At the r2SCAN+U level, FeV3O8 in P-1 shows an energy above the ground-state hull of 18 meV atom⁻¹ and a ρ of 4.05 g/cc. According to rSCAN, hcp elemental cadmium in P6_3/mmc has a density of electronic states g(E) within roughly 0.2 eV on either side of the Fermi level of 0.270 states/eV per atom. At the r2SCAN+SOC level, the (110) surface of tetragonal Y2PdGa in P4/mmm (4.9-Å-thick slab) shows a vacuum work function of 3.39 eV. According to r2SCAN shifted to the HSE06 gap, tetragonal strontium hexafluoroarsenate (Sr(AsF6)2) in I-42d has a direct optical absorption onset E_onset at 1 μm⁻¹ of 8.75 eV, a calculated energy difference ΔE (absorption onset minus band gap) of 0.49 eV, a direct optical absorption onset E_onset at 10 μm⁻¹ of 9.13 eV, a direct absorption coefficient at 589 nm of 0.00 per μm and a photovoltaic efficiency limit of a 0.5 μm film from direct optical transitions of 0.0 %. At the r2SCAN level, antifluorite dimagnesium silicide (evaluated at temperature T = 600 K) shows a lattice thermal conductivity κL of 5.9 W m-1 K-1, an isotopically pure κph of 6.1 W m-1 K-1, a κ_lat (grain size 100 nm) of 4.7 W m-1 K-1, a phonon thermal diffusivity of 3.1 mm²/s, a constant-volume volumetric heat capacity ρc_v of 1.90 MJ/(m³ K) and an anharmonic phonon line width in % of frequency (heat-capacity-weighted average) of 3.2. At the r2SCAN level, TmVO4 in I41/amd (at 300 K) shows an ω at 50% κph accumulation of 65 1/cm and an ω at 90% κph accumulation of 195 1/cm. At the r2SCAN level, La2MnZnC in P4/mmm shows an imaginary part of the interband dielectric function at 0.5 eV of 49, an imaginary part of the interband dielectric function at 0.75 eV of 42, an imaginary part of the interband dielectric function at 1 eV of 32, an imaginary part of the interband dielectric function at 1.25 eV of 24, an imaginary part of the interband dielectric function at 1.5 eV of 25 and an imaginary part of the interband dielectric function at 2 eV of 15. According to PET-OMat-S (machine-learned potential), monoclinic In5N2PAs2 in Cm has an isotropic shear modulus μ (Hill approximation) of 31.22 GPa, a Young's modulus (Voigt–Reuss–Hill average) of 81.29 GPa, a Poisson's ratio from the Hill-averaged bulk and shear moduli of 0.302, a HV (empirical estimate) of 4.714 GPa, a longitudinal wave velocity of the polycrystalline aggregate of 4.382 km s⁻¹ and a speed of sound (shear waves, polycrystal) of 2.334 km s⁻¹. At the r2SCAN level, trigonal ordered HfNi2Ga0.5Al0.5 in P-3m1 shows a K0 of 171 GPa. According to r2SCAN+rVV10 with HSE06 band edges, ZrSe2 on Mo0.75W0.25Se2 (remark: this method failed a lab check: barrier for holes) has a valence band lineup (Mo0.75W0.25Se2 measured from ZrSe2) of 0.430 eV. According to r2SCAN+U, triclinic Cu3Mn2O8 in P-1 has an energy above the ground-state hull of 190 meV atom⁻¹ and a ρ of 4.72 g/cc. According to HSE06, rhombohedral Li4Np3Se8 in R-3m has a calculated direct gap Eg^dir of 1.95 eV. According to r2SCAN+rVV10, C10H12O4S in P21 has a Pugh's ratio B/G of 1.83, a longitudinal sound velocity of 3.70 km s⁻¹, a shear-wave speed cs of 2.08 km s⁻¹, a Debye sound velocity vD of 2.31 km s⁻¹, a θ_Debye of 327 K and a minimum phonon thermal conductivity of 0.98 W m-1 K-1. According to r2SCAN, the (100) surface of tetragonal LaRh2SnGe in P4/nmm (terminated by LaRh2SnGe over LaRh2SnGe) has a vacuum work function of 3.91 eV. At the r2SCAN+rVV10 with HSE06 band edges level, the MgSe2 (100)/silicon (111) heterojunction shows a valence band lineup (MgSe2 measured from Si) of -1.32 eV and a conduction band lineup (MgSe2 measured from Si) of 0.230 eV. According to r2SCAN+rVV10, monoclinic Rb2TlSb in P2_1/m has an energy above the ground-state hull of 0.0 meV atom⁻¹, a cohesive energy Ec of 2.14 eV per atom, a ρ of 4.79 g/cc and a SOC-corrected formation energy of -0.452 eV per atom. At the r2SCAN level, hexagonal GdMgIn in P-62m (remark: metallic, and in good metals electrons carry most of the heat) shows a Pugh's ratio B/G of 1.35, a longitudinal sound velocity of 4.19 km s⁻¹, a shear-wave speed cs of 2.56 km s⁻¹, a Debye sound velocity vD of 2.83 km s⁻¹, a θ_Debye of 284 K and a minimum phonon thermal conductivity of 0.59 W m-1 K-1. At the r2SCAN+rVV10 level, silver (111)/yttrium oxyfluoride (0001) (remark: this method failed a lab check: a work of adhesion's change between two substrates) shows a work of separation of 0.440 J/m2, an adhesion energy Wad (capped at twice the metal's surface energy) of 0.439 J/m2 and an equilibrium contact angle of 130 °. According to PBEsol, Be2Mg2Se3S in Cm (remark: without LO-TO splitting) has a highest Γ-point phonon frequency of 517 1/cm. According to r2SCAN, Sc3MgHf2 in P4/mmm (remark: metallic, and in good metals electrons carry most of the heat) has a Pugh's ratio B/G of 1.76, a longitudinal sound velocity of 4.30 km s⁻¹, a shear-wave speed cs of 2.45 km s⁻¹, a Debye sound velocity vD of 2.72 km s⁻¹, a θ_Debye of 283 K and a minimum phonon thermal conductivity of 0.63 W m-1 K-1. At the PBEsol level, Ag2AuSn in P3m1 shows an E_form of 0.06 eV per atom. According to r2SCAN, monoclinic Ir3Te4Se2 in C2/m has an Ir 5d contribution to N(EF) in states per eV per Ir atom of 0.19, a Te 5s contribution to N(EF) in states per eV per Te atom of 0.021, a Te 5p contribution to N(EF) in states per eV per Te atom of 0.18 and a Se 4p contribution to N(EF) in states per eV per Se atom of 0.14. According to r2SCAN, InVO4 in Cmcm (-0.8% uniaxial strain along [100]) has a softest optical mode frequency at q = 0 (negative if unstable) of 107.8 1/cm, an ε∞ (isotropic average) of 3.858 and a static refractive index n(0) averaged over directions of 1.964. According to r2SCAN0, OsAl2 in I4/mmm has an a-axis lattice constant of 3.136 angstrom and a unit-cell edge length c of 8.275 angstrom. Measurements on it find a = 3.162, c = 8.302 Å. At the r2SCAN+rVV10 level, rhombohedral chromium germanium tritelluride (CrGeTe3) in R-3 shows a mh* (ab plane) of 0.44 mₑ and a m*h,∥c of 5.6 mₑ. At the r2SCAN level, tetragonal Li2Hg2In in P4/mbm shows a density of states at the Fermi level of 0.32 per eV per atom. According to r2SCAN, rhombohedral V3Cr2Al2 in R-3m has a Curie temperature TC of 1270 K, a magnetic transition temperature from mean-field theory (MFT) of 2030 K, a TCW of -1890 K and a magnon bandwidth of 822 meV. At the HSE06 level, cubic HfSTe in F-43m shows a volume of 28.2 A^3/atom. According to r2SCAN+rVV10, La4SnPS2 in P2/m has a mean interband ε″ (800–2500 nm) of 8.3. According to HSE06, the (101) surface of chalcopyrite zinc germanium diarsenide in I-42d (terminated by a half-occupied layer of As over Zn, As and Ge, from the bulk band edges) has a surface EA of 3.79 eV. In experiments on ZnGeAs2 (chalcopyrite, I-42d), the surface electron affinity is 4.2 eV. At the r2SCAN+rVV10 with HSE06 band edges level, the magnesium stannide (111)/lanthanum copper oxysulfide (101) heterojunction shows a valence band lineup (Mg2Sn measured from LaCuOS) of 2.22 eV and a conduction band lineup (Mg2Sn measured from LaCuOS) of -0.59 eV. According to PET-OMAD-S (machine-learned potential), monoclinic ordered Na0.5Li0.5KS in C2 has an E_form of -0.99 eV per atom.